{"formula": "MgScInTe₃", "sg": "Cmcm", "xc": "r²SCAN+rVV10", "electron DOS effective mass [m₀]": 2.4, "NC (300 K) [cm⁻³]": 9.2e+19, "E_CB2 − E_CB1 [eV]": 0.00, "valence-band hole effective mass [m₀]": 0.55, "mh* (DOS) [m₀]": 1.4, "VB effective density of states at 300 K [cm⁻³]": 4e+19}
{"formula": "Ba2SnBiAs", "sg": "P21/m", "xc": "r²SCAN+rVV10", "first-neighbor distance r(Sn–As) [Å]": 2.62, "first-neighbor distance r(Sn–Bi) [Å]": 3.00, "first-neighbor distance r(Ba–As) [Å]": 3.11}
{"formula": "ordered GeSe₀.₈₇₅S₀.₁₂₅", "sg": "P1̄", "xc": "HSE06 + spin-orbit coupling", "intrinsic σ/τ along the most conductive axis at 900 K [×10¹⁸ per Ω m s]": 0.0044, "undoped σ/τ along the second-best conducting axis at 900 K [×10¹⁸ per Ω m s]": 0.0023, "smallest principal value of intrinsic σ/τ at 900 K [×10¹⁸ per Ω m s]": 0.0016}
{"formula": "K₄MnU₃S₁₂", "sg": "Im3̄m", "xc": "r²SCAN+rVV10", "saturation magnetization [T]": 0.11}
{"formula": "Zr3Cu2P4", "sg": "R-3m", "case": "neutral Cu vacancy, Cu-rich", "xc": "r2SCAN", "ΔEf [eV]": 0.39}
{"formula": "Lu2Si2O7", "sg": "Fd-3m", "xc": "PBEsol", "V/N [Å3/atom]": 9.8, "measured": "Lu2Si2O7 (C2/m): volume 12.51 Å³/atom (293 K, diffraction)"}
{"formula": "Ni₆Ge₂Si", "sg": "P6̄2m", "xc": "r2SCAN", "⟨q_Bader⟩(Ni) [e]": -0.12, "⟨q_Bader⟩(Ge) [e]": 0.07, "⟨q_Bader⟩(Si) [e]": 0.59}
{"formula": "LiMnH₄P₄O₁₄", "sg": "P1̄", "xc": "r²SCAN+U+rVV10 shifted to the HSE06 gap", "direct optical absorption onset E_onset at 1 μm⁻¹ [eV]": 4.52, "calculated onset–gap separation (E_onset − E_gap) [eV]": 0.54, "direct optical absorption onset E_onset at 10 μm⁻¹ [eV]": 5.44, "α at 589 nm (direct transitions only) [per μm]": 0.00, "theoretical maximum power conversion efficiency of a 0.5 μm thick solar cell from direct absorption [%]": 0.0}
{"formula": "CaPd2Sn", "sg": "R-3m", "xc": "r2SCAN", "Fermi-level density of states [per eV per atom]": 0.46}
{"formula": "double perovskite Bi₂MnNiO₆", "sg": "P2₁/c", "case": "tin substituting for bismuth (Sn_Bi), sublattice concentration 1/8", "xc": "PBEsol", "total magnetic moment per cell [μB]": 19, "maximum site-projected spin moment [μB]": 2.533}
{"formula": "MnCr₂TeO₈", "sg": "Cmmm", "xc": "r²SCAN+U", "electron DOS effective mass [m₀]": 2.4, "NC (300 K) [cm⁻³]": 9.6e+19, "energy difference from the first conduction band to the next with the same spin [eV]": 0.88, "valence-band hole effective mass [m₀]": 3.9, "mh* (DOS) [m₀]": 5.6, "VB effective density of states at 300 K [cm⁻³]": 3.3e+20}
{"formula": "Ba₂MgGa₂P₄", "sg": "C2/m", "case": "hole carriers", "xc": "r²SCAN + spin-orbit coupling", "remark": "The undoped crystal's own electrons and holes change the coefficient by 10 μV/K or more up to 10¹⁹ per cm³ at 600 K and up to 10²⁰ at 900 K, and the second set's often at heavier doping and lower temperature too. Those values, of which some even have their sign reversed, hang on the gap, and on giving electrons and holes the same relaxation time. r2SCAN usually makes a gap too narrow. HSE06 gives these bands a gap of 0.91 eV", "Seebeck coefficient (1e+18 cm⁻³ doping, 900 K) [uV/K]": -49, "Seebeck coefficient (1e+19 cm⁻³ doping, 900 K) [uV/K]": 127, "Seebeck coefficient (1e+20 cm⁻³ doping, 900 K) [uV/K]": 316, "Seebeck coefficient (1e+21 cm⁻³ doping, 900 K) [uV/K]": 139}
{"formula": "Na₅AuSb₂", "sg": "R3̄m", "xc": "r²SCAN+rVV10", "enthalpy of formation [eV per atom]": -0.52}
{"formula": "In2Al2P3As", "sg": "Cmm2", "xc": "GFN1-xTB (tight binding)", "largest normal-mode wavenumber at the simulation cell's Brillouin-zone center [1/cm]": 389.5}
{"formula": "Sr4BiO6", "sg": "R-3c", "xc": "HSE06", "optical permittivity ε_opt": 4.05, "index of refraction (n)": 2.01, "Δn": 0.048, "reflectivity below the band gap": 0.113, "electronic part of the polarisability (αel) [Å³ per formula unit]": 21.8}
{"formula": "Li₁₁Co₂O₈", "sg": "Pmm2", "xc": "r²SCAN+U", "ΔE_hull [meV/atom]": 35, "calculated density [g cm⁻³]": 2.76}